Calculated properties

At the r2SCAN+SOC level, electron carriers in hexagonal elpasolite AlNaCs2F6 (No. 166) shows a Seebeck coefficient α for a doping density of 1e+18/cm³ at 300 K of -397 μV K⁻¹, a Seebeck coefficient α for a doping density of 1e+19/cm³ at 300 K of -207 μV K⁻¹ and a Seebeck coefficient α for a doping density of 1e+20/cm³ at 300 K of -65 μV K⁻¹.

At the DFT-r2SCAN level, La5Zn5Ga2 (C2/m) shows a Ga-site Vzz of 1.85 ×10²¹ V/m², a quadrupole asymmetry parameter for gallium of 0.14, a modulus of the gallium nuclear quadrupole coupling e²Qq/h of 7.65 MHz and a maximum gallium nuclear quadrupole resonance (NQR) frequency of 3.84 MHz.

At the r2SCAN with HSE06 band edges level, Er3Si5 in contact with In2AsP(110) (remark: this method failed a lab check: a barrier's change between two contacts on one III–V crystal; this method failed a lab check: a barrier's change between two nitrides or other such compounds on Si or Ge; 4f levels left out) shows a Schottky barrier Φn of -0.37 eV and a Schottky barrier Φp of 1.12 eV.

According to HISS, a (111)-oriented surface of L12 Pd3Mn (No. 221) (8.9 Å film) (remark: doubtful) has an electronic density of states near the Fermi level (within about 0.2 eV) of 0.340 states/eV per atom and a spin polarisation in the vicinity of the Fermi level of -32.41 %.

When Y2O3 (Ia-3) at ambient pressure is measured, the volume is 14.81 Å³/atom (diffraction). According to CHGNet 0.3.0 (machine-learned potential), Gd2S3-type Y2O3 (No. 62) (at 7.5 GPa) has a cell volume per atom of 13 Å³/atom.

According to DFT-r2SCAN, HgCu2SiTe3Se (No. 8) has a volumetric mass density of 6.38 g cm⁻³, an energy above the convex hull of competing phases of 26 meV atom⁻¹ and an atomisation energy per atom of 2.97 eV/atom.

At the r2SCAN with HSE06's shift level, amorphous Si58Mg42 oxide (remark: a learned potential made the glass) shows a calculated Tauc bandgap Eg of 5.879 eV and a RI at 633 nm of 1.568.

According to DFT-r2SCAN, a (001)-oriented surface of Pd3La4Si (No. 25) (outermost layer La, subsurface Si) has a work function Φ of 2.4 eV.

At the rSCAN level, VNa2AgSe4 (No. 121) shows a calculated band gap of 0.7 eV.

At the DFT-r2SCAN level, CrAg2BaS4 (No. 23) shows a B/G of 2.75, a longitudinal wave velocity of 3.67 km/s, a transverse speed of sound of 1.82 km/s, an average speed of sound of 2.04 km/s, a Debye characteristic temperature of 212 K and a κL,min of 0.50 W/mK.

At the DFT-r2SCAN level, Ga3Au4ScCa2 (No. 115) shows a 400–700 nm absorption cross section per volume of a sphere in water in the small-particle limit of 23 μm²/μm³ and a 700–1350 nm absorption cross section per volume of a sphere in water in the small-particle limit of 5.6 μm²/μm³.

According to DFT-PBEsol, Cu2MnSiSe4 (I-42m) (+0.8% biaxial strain in the (001) plane) (remark: without LO-TO splitting) has a highest-frequency Γ mode without LO–TO splitting of 386 1/cm.

According to r2SCAN+U, TaWO5 (C2/c) has a largest atomic magnetic moment of 0.41 μB, a μ_0M_s of 0.00 T and an energy by which FM order is favored over the best competing order of -6 meV per magnetic atom.

In the lab, Mn2BaAs2 (I4/mmm) shows an ordered moment of 3.88 μB (tetragonal ThCr2Si2-type, for Mn, 10 K, neutron powder diffraction). At the DFT-r2SCAN level, Mn2BaAs2 (No. 139) shows a largest atomic magnetic moment of 3.94 μB, a μ_0M_s of 0.00 T and an energy by which FM order is favored over the best competing order of -439 meV per magnetic atom.

At the r2SCAN+rVV10 level, C21H15ClO (No. 9) shows an effective mass of holes in the c direction of 34 m0.

At the DFT-r2SCAN level, BaO2H2 (No. 14) shows a stiffness coefficient c11 of 80.6 GPa, a stiffness coefficient c12 of 31.4 GPa, a stiffness coefficient c13 of 35.4 GPa, a stiffness coefficient c22 of 75.9 GPa, a stiffness coefficient c23 of 31.9 GPa and a stiffness coefficient c33 of 78.4 GPa.

According to DFT-r2SCAN, a (10-17)-oriented surface of CeSiO (No. 166) has a surface energy σ of 0.9 J/m^2.

At the DFT-r2SCAN level, Sc2Y2Si2C (No. 139) shows an imaginary part of the interband dielectric function at 0.5 eV of 20, an imaginary part of the interband dielectric function at 0.75 eV of 19, an imaginary part of the interband dielectric function at 1 eV of 17, an imaginary part of the interband dielectric function at 1.25 eV of 20, an imaginary part of the interband dielectric function at 1.5 eV of 18 and an imaginary part of the interband dielectric function at 2 eV of 20.

At the DFT-r2SCAN level, Sn5Ni3Sr2 (No. 72) shows a per-atom electron population of the occupied Ni(3d) states of 9.0, a mean energy of the filled nickel 3d states measured from the Fermi level of -1.73 eV, a per-atom electron population of the occupied Sn(5s) states of 1.5, a mean energy of the filled tin 5s states measured from the Fermi level of -7.48 eV, a per-atom electron population of the occupied Sn(5p) states of 3.0 and a mean energy of the filled tin 5p states measured from the Fermi level of -2.90 eV.

According to DFT-r2SCAN, KInSe2O6 (No. 62) (at 300 K) has a lattice contribution to the thermal conductivity parallel to a of 1.3 W/mK, a b-axis lattice thermal conductivity of 2.5 W/mK and a phonon thermal conductivity parallel to c of 1.2 W/mK.

According to DFT-r2SCAN, Cu4HfY (No. 123) has a reflectance at 450 nm of 47 %, a reflectance at 550 nm of 50 %, a reflectance at 633 nm of 53 % and a reflectance at 650 nm of 52 %.

At the r2SCAN+U+rVV10 level, Fe2K3Cl9 (No. 164) shows an E_f of -1.6 eV/atom.

At the r2SCAN+rVV10 level, LaScSb2 (R-3m) shows a position of the reflectivity dip of 510 nm and a reflectivity at the dip of 40 %.

According to DFT-r2SCAN, Mg14CdZnO16 (Pmmm) (at 600 K) has a lattice contribution to the thermal conductivity parallel to a of 8.4 W/mK, a b-axis lattice thermal conductivity of 8.2 W/mK and a phonon thermal conductivity parallel to c of 7.4 W/mK.

At the r2SCAN+rVV10 level, the CuPd(110)–LiCl(110) interface shows an interfacial distance of 2.48 Å.

According to DFT-r2SCAN, Sc2Re3Si4 (P41212) has a Sc 3d partial density of states at the Fermi level per eV per Sc atom of 0.18, a Re 5d partial density of states at the Fermi level per eV per Re atom of 0.45 and a Si 3p partial density of states at the Fermi level per eV per Si atom of 0.085.

According to r2SCAN+rVV10, C14H18F2N6O6 (P-1) has an effective mass of holes at 19° to the ac-plane normal of 12 m0 and a hole effective mass at 19° from the a axis of 24 m0.

At the PET-OMAD-S (machine-learned potential) level, AlGa2P2N (No. 119) shows a lowest Γ-point phonon frequency excluding acoustic modes (imaginary reported as negative) of 107.9 1/cm.

According to r2SCAN+rVV10, Hf2S(10-12) (P63/mmc) on top of CuAlSe2(110) (I-42d) has a shortest interatomic distance across the interface of 2.60 Å and an interfacial dipole shift of -0.51 eV.

According to DFT-HSE06, LiN3O4·2H2O (No. 15) has a calculated band gap of 4.8 eV.

At the r2SCAN+rVV10 level, a (110)-oriented surface of Ga6Ir7Sc4 (No. 229) shows a surface energy σ of 2.1 J/m^2.

According to r2SCAN+SOC, InAg2Au2 (No. 12) has a cell volume per atom of 18 Å³/atom.